* Sc₂YLaSe₄ (P2/m): DFT-r2SCAN electrons per atom (filled shells, Se 4p) 4.6, band centre from the Fermi level (filled shells, Se 4p) -5.04 eV
* MnLi₄GeO₆ (C2): r²SCAN+U magnetic moment 0.00 μB/atom
* NpTlRb₂O₆ (I4/mmm): DFT-r2SCAN mean Bader charge (Rb) 0.87 e, mean Bader charge (Tl) 1.61 e, mean Bader charge (Np) 2.92 e, mean Bader charge (O) -1.04 e
* Ba2SSe (P4/mmm): DFT-r2SCAN lowest optical phonon at the zone centre (negative if imaginary) 58.10 cm⁻¹, mean electronic relative permittivity 4.566, mean lattice thermal conductivity at 300 K 4.803 W/(m K), lattice thermal conductivity across the c axis at 300 K 4.817 W/(m K), lattice thermal conductivity along the c axis at 300 K 4.775 W/(m K), mean lattice thermal conductivity at 300 K with a single isotope of each element 4.839 W/(m K)
* Hf₂N₂Se (P6₃/mmc): r²SCAN + SOC (remark: The undoped crystal's own electrons and holes change the coefficient by 10 μV/K or more up to 10¹⁸ per cm³ at 900 K, and the second set's often at heavier doping and lower temperature too. Those values hang on the gap, and on giving electrons and holes the same relaxation time. r2SCAN usually makes a gap too narrow) undoped Seebeck coefficient (a, 600 K) -252 μV/K, undoped Seebeck coefficient (a, 900 K) -186 μV/K, undoped Seebeck coefficient (c, 600 K) 254 μV/K, undoped Seebeck coefficient (c, 900 K) 121 μV/K
* SnNpCsSe₃ (P2₁/m): r²SCAN+rVV10 band centre from the valence band top (filled shells, Sn 5s) -7.00 eV, electrons per atom (filled shells, Sn 5p) 2.0, electrons per atom (filled shells, Se 4p) 4.6, band centre from the valence band top (filled shells, Se 4p) -3.07 eV
* SnY₂At₂ (R3̄m): r²SCAN+rVV10 electron density of states mass 2.1 m_e, effective density of conduction states at 300 K 7.8e+19 per cm³, distance to the next conduction band 1.86 eV, hole mass 0.69 m_e, hole density of states mass 1.5 m_e, effective density of valence states at 300 K 4.5e+19 per cm³
* TlNi3O6 (C2/m): r²SCAN+U magnetic moment 0.30 μB/atom
* TlSbO₃ (P6₃22): r²SCAN+rVV10 energy above hull 0.0 meV/atom, cohesive energy 4.17 eV/atom, density 7.22 g/cm³, formation energy with spin-orbit coupling -1.389 eV/atom
* AlGa₄AsN₆ (R3): DFT-PBEsol (remark: without LO-TO splitting) highest zone-center phonon 741 cm-1
* AlGaInP₃ (P3m1): DFT-r2SCAN hole mass (harmonic mean over directions) 0.285 m_e
* Sn₂CoDy (P1̄): DFT-r2SCAN states at the Fermi level per eV per atom of its element (Dy 5d) 0.28, states at the Fermi level per eV per atom of its element (Co 3d) 0.44, states at the Fermi level per eV per atom of its element (Sn 5s) 0.016, states at the Fermi level per eV per atom of its element (Sn 5p) 0.16
* SnSe₂ (I4̄2d): DFT-PBEsol (remark: doubtful: it relaxed to a cell whose proportions differ from the given one's by over 8%) lowest optical phonon at the zone centre (negative if imaginary) 28.71 cm⁻¹
* VMnIr6 (P-6m2): DFT-r2SCAN volume 13.8 Å³/atom
* BiOF (Pnma): DFT-r2SCAN elastic constant (C11) 82.9 GPa, elastic constant (C12) 22.4 GPa, elastic constant (C13) 20.8 GPa, elastic constant (C22) 143 GPa, elastic constant (C23) 36.1 GPa, elastic constant (C33) 109 GPa
* L12 Ir₃V, at a pressure of 9 GPa: DFT (LDA) density of states within about 0.2 eV of the Fermi level 0.554 states/eV per atom, mean Fermi velocity 4.784 10⁵ m/s
* Ga2SnTe (I-42d): r²SCAN + SOC (remark: The undoped crystal's own electrons and holes change the coefficient by 10 μV/K or more up to 10¹⁹ per cm³ at 600 K and up to 10¹⁹ at 900 K, and the second set's often at heavier doping and lower temperature too. Those values, of which some even have their sign reversed, hang on the gap, and on giving electrons and holes the same relaxation time. r2SCAN usually makes a gap too narrow. HSE06 gives these bands a gap of 0.56 eV) undoped Seebeck coefficient (300 K) -291 μV/K, undoped Seebeck coefficient (600 K) -170 μV/K, undoped Seebeck coefficient (900 K) -175 μV/K
* hafnium monosilicide/silicon (110) interface, with Ge segregated at the interface: DFT-r2SCAN interface energy 1.42 J/m²
* C₃H₁₀Cl₂N₂Pd (Pbcm): r²SCAN + SOC r2SCAN gap with the coupling 1.81 eV
* ZrSc₃O (011̄8) (R3m): DFT-r2SCAN surface energy 1.53 J/m2
* In₂Al₅As₄Bi₃ (R3m), uniaxially strained by +1.6% along [11̄00]: MACE-MPA-0 (machine-learned potential) lowest optical phonon at the zone centre (negative if imaginary) 18.22 cm⁻¹
* CdZr₂C (R3̄m): DFT-PBEsol density 7.21 g/cm³, energy above competing phases -38 meV/atom, states at Fermi level 0.42 per eV per atom
* PdScY (Pnma): DFT-r2SCAN superconducting temperature at other mu star (0.10) 0.95 K, superconducting temperature at other mu star (0.16) 0.22 K
* TaRu3 (I4/mmm): DFT-r2SCAN mean phonon frequency (Ta) 116 cm-1, mean phonon frequency (Ru) 163 cm-1
* Cu3(SeO3)2Cl2 (C2/m): r²SCAN+rVV10 nearest neighbours (Se–O) 1.67 Å, nearest neighbours (Cu–O) 1.91 Å, nearest neighbours (Cu–Cl) 2.22 Å
* Al₃Cu₂CoZrSc₂ (Amm2): DFT-r2SCAN shear modulus 52.6 GPa, Young's modulus 137 GPa, Poisson ratio 0.30, density 5.07 g/cm³, hydrostatic bulk modulus 115 GPa, universal anisotropy index 0.68
* Sc₂C (P3̄m1), Ag_Sc, substitution level 1/18: DFT-PBEsol density of states within about 0.4 eV of the Fermi level 0.737 states/eV per atom
* Pt2IrS6 (C2/m): r²SCAN+rVV10 colour CIELAB (L*) 67, colour CIELAB (a*) 2, colour CIELAB (b*) -3, colour CIELAB (C*) 4
* sinoite (Si₂N₂O): SevenNet-0 (machine-learned potential) volume 12.2 Å³/atom [measured: volume = 11.81 Å³/atom (diffraction)]
* AgNCO (R3̄), In_Ag, substitution level 1/6: DFT-PBEsol substitution energy -0.04 eV
* BaLa2Ti3O10 (Cmcm): DFT-r2SCAN mean Bader basin volume (Ba) 25.0 Å³, mean Bader basin volume (La) 17.2 Å³, mean Bader basin volume (Ti) 6.9 Å³, mean Bader basin volume (O) 13.3 Å³
* Mg₄BaO₅ (C2/m): PBE0-1/3 calculated band gap 5.70 eV